Computed values

r²SCAN shifted to the HSE06 gap gives MgInVS4 (Imma) a calculated onset above band gap of 0.23 eV and an onset of direct absorption at 10 per μm of 2.19 eV. DFT-r2SCAN predicts that B2 CoBe has a plasma frequency of 7.27 eV, a rms Fermi velocity of 4.53 ×10⁵ m/s, a resistivity times mean free path of 4.78 ×10⁻¹⁶ Ω m² and a spin polarisation of current of -18 %. DFT-r2SCAN gives BaCu2RhF8 (C2/m) (remark: elastically unstable) a density of 4.99 g/cm³. r²SCAN with spin–orbit coupling predicts that Na3Bi2InS6 (C2/m) has a valence spin splitting of 0.00 meV, a valence spin splitting coefficient α of 0.00 eV Å, a conduction spin splitting of 0.00 meV and a conduction spin splitting coefficient α of 0.00 eV Å. r²SCAN+rVV10 gives a-Sn0.38Ga0.32In0.3Ox (remark: a learned potential made the glass; this method failed its lab check; its conductivities tend to be low) a Allen-Feldman thermal conductivity (600 K) of 0.933 W/(m K). DFT-r2SCAN predicts that CaLa2Ag3 intermetallic (P4/mmm) has a plasma frequency of 4.37 eV, a rms Fermi velocity of 5.05 ×10⁵ m/s, a resistivity times mean free path of 13.7 ×10⁻¹⁶ Ω m², a lowest plasma frequency of 3.71 eV, a highest plasma frequency of 4.66 eV and a resistivity times mean free path along best axis of 12.2 ×10⁻¹⁶ Ω m². DFT-r2SCAN gives TbBS3 (Pna21) a mean longitudinal polar phonon of 30 meV. r²SCAN+rVV10 gives sodium cadmium indium telluride (NaCd2InTe4) (I-42m) a nearest neighbours (In–Te) of 2.79 Å, a nearest neighbours (Cd–Te) of 2.84 Å and a nearest neighbours (Na–Te) of 2.98 Å. DFT-r2SCAN gives Y2NbRh5Ga2 intermetallic (P4/mbm) a reflectance (450 nm) of 47 %, a reflectance (550 nm) of 50 %, a reflectance (633 nm) of 53 % and a reflectance (650 nm) of 54 %. r²SCAN+rVV10 predicts that rubidium terbium sulfide (RbTbS2) (R-3m) (at 300 kelvin) has a frequency below which heat is carried in 100 nm grains (50%) of 65 cm-1 and a frequency below which heat is carried in 100 nm grains (90%) of 118 cm-1. r²SCAN+U+rVV10 gives Rb3Hg2MnCl9 (P-3m1) an electron density of states mass of 0.24 m_e, an effective density of conduction states at 300 K of 2.9e+18 per cm³, a distance to the next conduction band of its spin of 1.87 eV, a hole mass of 0.57 m_e, a hole density of states mass of 1.3 m_e and an effective density of valence states at 300 K of 3.9e+19 per cm³. r²SCAN with HSE06 band edges predicts that Zn vacancy in chalcopyrite ZnSiAs2 (I-42d) (remark: further charges may be stable) has a transition level above valence band (-1/-2) of 0.32 eV and a transition level below conduction band (-1/-2) of 1.45 eV. r²SCAN+rVV10 predicts that rubidium thallium mercury selenide (RbTlHg2Se4) (I222) has a nearest neighbours (Hg–Se) of 2.48 Å, a nearest neighbours (Tl–Se) of 2.68 Å and a nearest neighbours (Rb–Se) of 3.57 Å. DFT-r2SCAN predicts that Cu2AuAl (I4/mmm) has a mean Bader basin volume (Cu) of 12.7 Å³, a mean Bader basin volume (Au) of 22.0 Å³ and a mean Bader basin volume (Al) of 7.0 Å³. PBEsol+U predicts that barium cobalt fluoride (BaCo2F6) (P-31m) (+2.4% [11-20] uniaxial strain) has a largest spin moment on one atom of 2.775 μB. DFT-PBEsol gives InAl intermetallic (Pmmn) a density of 5.300 g/cm³, a mean distance to the nearest neighbour of 2.862 Å, a lattice constant a of 2.957 Å, a lattice constant b of 4.264 Å, a lattice constant c of 7.048 Å and a mean distance from the Al site to its 12 nearest neighbours of 3.165 Å. r²SCAN+rVV10 predicts that AlSiAsS (P3m1) (at 300 kelvin) has a frequency below which heat is carried (50%) of 71 cm-1 and a frequency below which heat is carried (90%) of 135 cm-1. SevenNet-0 (machine-learned potential) gives ruthenium cobalt nickel silicide (Ru2CoNiSi4) (Cmmm) a shear modulus (Hill average) of 30.80 GPa, a Young's modulus (Hill average) of 87.40 GPa, a Poisson's ratio (Hill average) of 0.419, a longitudinal speed of sound in a polycrystal of 5.439 km/s, a transverse speed of sound in a polycrystal of 2.033 km/s and an elastic Debye temperature of 299.7 K. r²SCAN with HSE06 band edges predicts that an O dopant on a Te site (O(Te)) in platinum tin telluride (PtSnTe) (Pca21) (optimal growth conditions for forming the defect) has a formation energy with Fermi level in mid gap of 2.62 eV. GAM predicts that Ga2Al2PSb2As (Pmm2) has a formation energy of 0.1 eV/atom. DFT (LDA) gives iron aluminum silicide (Fe2AlSi) (P4/mmm) a density of states within about 0.4 eV of the Fermi level of 0.833 states/eV per atom. RPA+ on r²SCAN's orbitals gives migration of the Be(Zn)–Va(Zn) pair in wurtzite zinc monoxide (q = -2) (remark: this method missed its lab check) a migration barrier (in all three dimensions) of 1.71 eV. r²SCAN+U+rVV10 predicts that protactinium vanadium chloride (PaVCl6) (C2/m) has a volume of 26 Å³/atom. DFT-r2SCAN gives actinium americium nitride (AcAmN2) (R-3m) a unscreened plasma energy of free electrons of 2.48 eV, a least unscreened plasma energy over polarisations of 1.54 eV, a lowest plasmon of 12.40 eV, a sunlight absorbed by an opaque piece of 66 %, a daylight through a 10 nm film of 48 % and a width of hyperbolic range of 0.00 eV. r²SCAN+U+rVV10 gives Rb3CaMn2Cl9 (P-3m1) an electrons per atom (filled shells, Rb 4p) of 6.0, a band centre from the valence band top (filled shells, Rb 4p) of -9.14 eV, an electrons per atom (filled shells, Mn 3d) of 5.2, a band centre from the valence band top (filled shells, Mn 3d) of -2.39 eV, an electrons per atom (filled shells, Cl 3p) of 5.7 and a band centre from the valence band top (filled shells, Cl 3p) of -1.78 eV. B1WC predicts that CdHg2ZnTeS3 (Amm2) (+2.25% shear strain between [010] and [001]) has a calculated smallest direct gap of 0.863 eV. r²SCAN+rVV10 predicts that cesium tantalum sulfide (Cs3TaS4) (Pnma) has an electron density of states mass of 2.3 m_e, an effective density of conduction states at 300 K of 8.8e+19 per cm³, a distance to the next conduction band of 0.02 eV, a hole mass of 11 m_e, a hole density of states mass of 9.7 m_e and an effective density of valence states at 300 K of 7.6e+20 per cm³. evGW0@r²SCAN gives nickel tungsten oxide (P2/c) (moments aligned in the same direction) a calculated band gap of 3.4 eV. Experimentally, NiWO4 (P2/c) has an optical gap of 3.0 eV (from a Tauc plot that assumes an indirect gap, at room temperature, by optical absorption, on a platelet of compacted powder). r²SCAN+rVV10 gives PbSb2Te4 (R-3m) a calculated band gap of 0.5 eV. DFT-r2SCAN gives the (101) surface plane of magnesium manganese selenide (MgMn2Se3) (Immm) (top layer MnSe, then MgSe) a tensile surface stress averaged over directions of 0.7 N/m. DFT-r2SCAN gives the (001) surface plane of strontium silver germanide (SrAg2Ge2) (I4/mmm) (top layer a half-occupied layer of Ag, then Ge) a tensile surface stress averaged over directions of 0.2 N/m. r²SCAN+rVV10 gives thallium chromium tin selenide (Tl2Cr2SnSe6) (C2/m) a largest spin moment within a sphere of 2.89 μB.